Calculated properties

| formula | space group | system | functional | V/N [Å³ per atom] | lab value |
|---|---|---|---|---|---|
| antifluorite Li2Se | Fm-3m | +0.8% uniaxial strain along [001] | PET-OMAD-S (machine-learned potential) | 18 | unstrained Li2Se (Fm-3m): volume = 18.05 Å³/atom (diffraction) |